PBE predicts that orthorhombic CoNiCu₂ (Cmmm) has an a of 4.971 Å, a unit cell dimension b of 7.416 Å, a unit cell dimension c of 2.483 Å, a D_calc of 8.879 g/cm3 and a mean NN distance of 2.483 Å.
Experiment gives Ti (P63/mmc) a shear modulus of 44 GPa. Experiment gives Ti (α, P63/mmc) a Young's modulus of 105 GPa (commercially pure). PBEsol predicts that fcc Ti has a near-Fermi-level density of states (DOS, window half-width ≈ 0.2 eV) of 1.639 states/eV per atom, an average Fermi velocity of 3.589 10⁵ m/s, a G_Hill of 38.31 GPa, a VRH Young's modulus of 103.4 GPa, a c11 of 140.8 GPa and a c12 of 102.0 GPa.
r²SCAN+rVV10 predicts that tetragonal Ba₂PbI₃F₃ (P4/nmm) has a ΔEf of -2.71 eV/atom.
r²SCAN predicts that tetragonal BaIrIn₅ (P4/mmm) has a D_calc of 8.27 g/cm3, an energy relative to competing phases of 93 meV atom⁻¹, a cohesion energy of 3.39 eV/atom and a D(EF) of 0.32 per eV per atom.
In experiments on KHCO3 (P21/c), the volume is 12.78 Å³/atom (diffraction). r²SCAN+rVV10 gives kalicinite (KHCO₃) a volume per atom of 12.1 Å³/atom.
r²SCAN predicts that hexagonal HfTi₄Ta (P6/mmm) has a D(EF) of 0.91 per eV per atom.
PBEsol gives C15 YIr2 (Fd-3m) a near-Fermi-level density of states (DOS, window half-width ≈ 0.2 eV) of 0.606 states/eV per atom, a direction-averaged Drude plasma frequency of 2.484 eV and a mean ρ0 × λ over crystal directions of 25.03 10⁻¹⁶ Ω m².
r²SCAN gives δ-TiH2 (Fm-3m) (-4.5% biaxial strain in the (001) plane) a near-Fermi-level density of states (DOS, window half-width ≈ 0.2 eV) of 0.237 states/eV per atom, an average Fermi velocity of 3.283 10⁵ m/s, a direction-averaged Drude plasma frequency of 3.301 eV, an unscreened plasma energy in the basal plane of 3.462 eV, a free-carrier plasma energy in the c direction of 2.951 eV and a mean ρ0 × λ over crystal directions of 18.41 10⁻¹⁶ Ω m².
r²SCAN+rVV10 gives GaSn2TaO6 (R3) a D_calc of 6.19 g/cm3, an energy relative to competing phases of 74 meV atom⁻¹ and a cohesion energy of 5.70 eV/atom.
r²SCAN+rVV10 predicts that Sr2CoTeO6 (P21/c) has a D_calc of 6.12 g/cm3, an energy relative to competing phases of 1 meV atom⁻¹ and a cohesion energy of 5.06 eV/atom.
r²SCAN gives HoMgSn (I4/mmm) an electrical resistivity at 300 K of 24.4 μΩ-cm.
r²SCAN gives monoclinic Cs₂AuSn₂ (C2/c) a solar absorption efficiency of a flat surface of 66 %, a quasi-static Q_LSPR (−ε1/ε2) at 555 nm of 0.00, a power reflection coefficient at 555 nm of 32 %, a T_vis (daylight, 10 nm thick film) of 41 % and a polarization-dependent reflectance difference (555 nm) of 24 points.
PET-OMAD-S (machine-learned potential) gives layered LiRhO₂ ((0001) biaxial strain, ε∥ = -3%, ε⊥ = 0) a strain energy of 19.66 meV atom⁻¹ and a mean in-plane stress (negative in compression) of -11.88 GPa.
HSE06 gives rhombohedral BiB₂O₃F₃ (R3) a calculated energy gap of 6.80 eV.
r²SCAN gives NdAlH6 (R-3) a D_calc of 4.03 g/cm3.
an independent-particle absorption spectrum (r²SCAN, shifted to HSE06's gap) gives orthorhombic BaCuScTe₃ (Cmcm) a high-frequency dielectric constant ε∞ in the independent-particle approximation of 8.85, a static birefringence Δn (IPA) of 0.208, a zero-frequency IPA refractive index n(0) of 2.97, a spread of the absorption onset energy E_onset between polarisations of 0.58 eV and a calculated absorption onset relative to the band gap of 0.39 eV.
r²SCANh gives monoclinic ordered CaGe₀.₅Si₀.₅N₂ (Cm) a ΔEf of -0.98 eV/atom.
r²SCAN gives Ta3HfC4 (P4/mmm) a lowest ω_opt(Γ) (< 0 if imaginary) of 116.6 cm^-1.
r²SCAN+rVV10 gives tetragonal Tl₂LuInSe₄ (I-42m) a net spin moment of 0.00 Bohr magnetons per atom.
r²SCAN gives hexagonal SrSi₂ (P6/mmm) a net spin moment of 0.00 Bohr magnetons per atom.
When CdSe (P63mc) is measured, the volume is 28.05 Å³/atom (diffraction). PBE gives wurtzite CdSe a volume per atom of 30.0 Å³/atom.
DD-r²SCANH with spin-orbit coupling predicts that orthorhombic Na₂PtS₂ (Cmc2₁) has a bandgap difference (lowest direct − fundamental, DD-r2SCANH) of 0.49 eV.
r²SCAN gives rhombohedral V₃C₂ (R-3m) a D_calc of 5.84 g/cm3, an energy relative to competing phases of 21 meV atom⁻¹, a cohesion energy of 6.45 eV/atom and a D(EF) of 0.47 per eV per atom.
PBEsol predicts that orthorhombic TiSi (Cmmm) (+1.2% biaxial strain in the (100) plane) has a near-Fermi-level density of states (DOS, window half-width ≈ 0.4 eV) of 0.597 states/eV per atom.